Calculations on CaLiP (P4/nmm, no. 129) with r2SCAN+rVV10 with independent particles and HSE06's gap yield an electronic contribution to the relative permittivity at the independent-particle level of 7.18, a spread of the absorption onset energy E_onset between polarisations of 0.53 eV and an α(589 nm) of 5.57 per μm. With r2SCAN, we obtain for RuFeO3F2 (Cc, no. 9) a site magnetic moment (max.) of 3.81 μB, a spontaneous magnetization of 0.00 T and an energy of the lowest non-ferromagnetic order relative to the ferromagnetic state of -130.7 meV per magnetic atom. Calculations on Li3B2H (Cmcm) (wavelength: 633, thickness: 10) with PBE, for the best-conducting or the mean polarisation yield a lowest plasmon energy (best-conducting or mean polarization) of 7.66 eV. Calculations on Ga2FeMn5 (P-4m2, no. 115) with r2SCAN yield a density of 7.45 g cm⁻³, a crystal binding energy relative to isolated atoms of 3.46 eV per atom and a density of states at the Fermi level of 0.45 per eV per atom. Calculations on Be3Ni2B2 (C2/c, no. 15) with PBE yield a shear modulus of 103 GPa and a Young's modulus of elasticity of 262 GPa. Calculations on K6AsI3 (R-3, no. 148) with PBE yield a density of 2.07 g cm⁻³, an E_compound − E_competing phases of 48 meV per atom and a crystal binding energy relative to isolated atoms of 2.20 eV per atom. With r2SCAN, from the optical spectrum, we obtain for Sc2GeSi2 (Pmmn, no. 59) a free-carrier plasma energy of 3.95 eV. Calculations on hexagonal titanium diboride (-4.5% biaxial strain in the (0001) plane, other dimensions held) with RPBE yield a theoretical bandgap of 0.0 eV. Experimentally, unstrained TiB2 (P6/mmm) has a band gap of 0 eV (a metal, no gap). With PBEsol, we obtain for PdAl2 (Fm-3m) a lowest q = 0 optical phonon frequency ν_opt (minus sign if imaginary) of 240.7 cm^-1. With PBEsol, we obtain for cubic trivanadium silicide a DOS within ~0.2 eV of E_F of 1.489 states/eV per atom, an elastic stiffness c11 of 247.2 GPa, an elastic stiffness c12 of 189.6 GPa and an elastic stiffness c44 of 54.07 GPa. Measurements on it find a C11 of 233.6 GPa (single crystal, 77 K, ultrasonic), a C12 of 151 GPa (single crystal, 77 K, ultrasonic) and a C44 of 77.1 GPa (single crystal, 77 K, ultrasonic). With PET-MAD-S 1.6 (machine-learned potential), we obtain for AlNbC (P4/nmm, no. 129) (remark: doubtful: the cell is unstable against strain in DFT) an elastic stiffness c44 of 79.71 GPa, a Voigt-Reuss-Hill Poisson ratio ν_VRH of 0.298, a v_L (polycrystal) of 7.353 km/s, a transverse elastic wave velocity in the polycrystal of 3.946 km/s and a Debye temperature from elastic constants of 561.1 K. With PBEsol, we obtain for orthorhombic zinc silicon nitride (-3% uniaxial strain along [001]) an electron effective mass of 0.34 m0. With r2SCAN+rVV10, we obtain for Mg5Si2Te (P4/nmm, no. 129) a shear modulus of 29 GPa and a Young's modulus of elasticity of 67 GPa. With LDA, we obtain for γ-TiAl (P4/mmm) (at 10 GPa) a lowest q = 0 optical phonon frequency ν_opt (minus sign if imaginary) of 299.1 cm^-1. Calculations on ordered Sn0.5Ge0.5Te (Cm, no. 8) with rev-vdW-DF2 yield a magnetization M of 0.0 Bohr magnetons per atom. With LDA, we obtain for CrCaSe4 (I41/amd, no. 141) a DOS within ~0.4 eV of E_F of 0.394 states/eV per atom. Calculations on AlNbO4 (C2/c) with LDA yield a bulk modulus B of 255 GPa. Calculations on rock-salt sodium fluoride (Fm-3m, no. 225) with PBEsol yield a theoretical bandgap of 6.2 eV. In the lab, it shows a band gap of 11.5 eV (approximate). Calculations on a neutral indium vacancy (V(In)) (site 1 of 4) in ordered In0.8Al0.2Sb (Cm, no. 8) (30-atom cell) with PBEsol yield an average outward displacement of the defect's nearest neighbors of -0.495 Å and a maximum host-atom displacement of 0.507 Å. With HSE06, we obtain for Ba on Cs's site in Cs2IBr (Fm-3m) a HSE06 defect acceptor level above the VBM of 5.34 eV. Calculations on Ag2IrO6As (C2/m, no. 12) with r2SCAN yield a site magnetic moment (max.) of 0.56 μB, a spontaneous magnetization of 0.00 T and an energy of the lowest non-ferromagnetic order relative to the ferromagnetic state of -32 meV per magnetic atom. With r2SCAN+rVV10, we obtain for cubic perovskite cesium calcium chloride a theoretical minimum direct band gap of 6.32 eV. With r2SCAN, we obtain for IrRhSi2 (P21/m, no. 11) a volume per atom of 14 Å3/atom. With r2SCAN, we obtain for Tl4Sm2Na3 (I4/mmm, no. 139) an enthalpy of formation of -0.3 eV per atom. With r2SCAN, we obtain for Al2VTi3C2 (P3m1, no. 156) a volume per atom of 13 Å3/atom. With r2SCAN+rVV10, we obtain for CaC2-type barium carbide an enthalpy of formation of -0.1 eV per atom. In the lab, it shows a formation enthalpy of -74.9 kJ/mol (298.15 K). With r2SCAN, we obtain for Th3Si5H (P-62m, no. 189) a room-temperature resistivity of 92 μΩ cm. Calculations on InNaSBr2 (C2/c, no. 15) with r2SCAN+rVV10 yield an enthalpy of formation of -1.2 eV per atom. With HSE06, we obtain for RuFe2V3Sb3 (Imm2, no. 44) a theoretical bandgap of 0.0 eV. With r2SCAN, we obtain for BeLiH3 (P-1, no. 2) a magnetization M of 0.0 Bohr magnetons per atom. With PBEsol, we obtain for xenotime yttrium phosphate (I41/amd, no. 141) a Hill shear modulus of 63.90 GPa, a Young's modulus (Voigt–Reuss–Hill average) of 167.4 GPa, an elastic stiffness c11 of 271.2 GPa, an elastic stiffness c12 of 31.32 GPa and an elastic stiffness c13 of 97.69 GPa. Calculations on FeLiF4 (P2/c, no. 13) with HSE06 yield a HSE06 band gap reduction on ferromagnetic spin alignment of 0.28 eV and a HSE06 electronic gap with all magnetic moments aligned parallel of 4.97 eV.